Computed values

C8H16Cl2N4O2 (space group P21) by r2SCAN+rVV10 => mean Bader atomic volume of carbon 8.0 Å^3, mean Bader atomic volume of hydrogen 5.0 Å^3, mean Bader atomic volume of oxygen 15.4 Å^3, mean Bader atomic volume of nitrogen 11.4 Å^3, mean Bader atomic volume of chlorine 33.2 Å^3
Sr2CaZn (space group I4/mmm) by DFT (r2SCAN) => 3d-projected electron count per Zn site in the occupied bands 10, centroid of the occupied Zn 3d PDOS (EF = 0) -7.13 eV
Cs2TiF6 (space group P-3m1) by DFT (r2SCAN) => F_vib(50 K) 42 meV/atom, F_vib(100 K) 38 meV/atom, F_vib(200 K) 18 meV/atom, F_vib(298 K) -11 meV/atom, F_vib(600 K) -141 meV/atom, F_vib(1000 K) -370 meV/atom
NbW2Mo4 (space group Fmmm), (110) surface, 3.9 Å film by DFT (LDA) (remark: doubtful: it includes the strain energy of another functional's geometry) => γ_surf 3.58 J/m^2
Ca₂YTaN₄ (space group No. 10) by hybrid DFT (HSE06) => calculated band-gap energy 0.82 eV
C40 VSi2 (space group P6222), neutral Si vacancy, Si-rich by DFT (r2SCAN) => energy of formation 2.26 eV
Ta₃W (space group No. 71), Cᵢ defect by DFT (r2SCAN) (remark: sensitive to the k-mesh) => Eb of one added C atom 0.78 eV
xenon(100) on tetraindium tritelluride (010) by r2SCAN+rVV10 with HSE06 band edges => band offset VBM(film) − VBM(substrate) -3.60 eV, band offset CBM(film) − CBM(substrate) 2.91 eV
RbLa₂Br₇ (space group No. 65) by r2SCAN+rVV10 => energy separation ΔE to the next valence band 0.32 eV
LiPbLuSe₃ (space group No. 12) by DFT (r2SCAN) => minimum Li–Se interatomic distance 2.63 Å, minimum Lu–Se interatomic distance 2.79 Å, minimum Pb–Se interatomic distance 3.04 Å
RbNaZnO₂ (space group No. 12) by DFT (LDA) (remark: doubtful: it includes the strain energy of another functional's geometry) => E_form -1.51 eV atom⁻¹
praseodymium orthochromite (space group No. 167) by PBEsol+SOC => density of states within about 0.2 eV of the Fermi energy 1.542 states/eV per atom, largest single-site spin moment (m_max) 2.650 μB, maximum on-site orbital magnetic moment (absolute value) 1.417 μB [expt.: PrCrO3 (Pnma): ordered moment 2.34 μB (for Cr, at 10 K, by neutron diffraction, on a powder)]
PdAg₂Se (space group No. 63), (010) facet by RPBE => γ_surf 0.07 J/m^2
TaS₂Cl₂ (space group No. 12) by r2SCAN+D4 => magnetic moment 0.00 Bohr magnetons per atom
C₁₂H₉FOS₂ (space group No. 4) by r2SCAN+rVV10 => mean Bader atomic volume of carbon 10.5 Å^3, mean Bader atomic volume of hydrogen 6.3 Å^3, mean Bader atomic volume of oxygen 16.3 Å^3, mean Bader atomic volume of sulfur 24.1 Å^3, mean Bader atomic volume of fluorine 17.0 Å^3
Mg₂Ag₅In₅ (space group No. 47) by DFT (r2SCAN) => imaginary part of the interband dielectric function at 3 eV 6.0, imaginary part of the interband dielectric function at 5 eV 1.8